PBEsol predicts that double perovskite Ba2MgWO6 in Fm-3m (at 10 GPa) has a min. optical phonon freq. at Γ (imag. as negative) of 135.1 cm-1, a direction-averaged lattice contribution to the thermal conductivity at room temperature of 9.293 W/mK and an average κ_L at room temperature (isotopically pure) of 9.442 W/mK.
a Pourbaix diagram (r²SCAN, with tabulated energies of ions and oxides) predicts that trigonal TlPd3Se5 in P31m has an atomic fraction lost to dissolution or gas evolution at pH 1 and 0.8 V (excluding O and H) of 67 %, a volume ratio of oxygen-containing solid products to the parent phase at pH 1 and 0.8 V of 0.4 and a thermodynamic driving force for aqueous decomposition at pH 1 and a potential of 0.8 V of 0.25 eV/atom.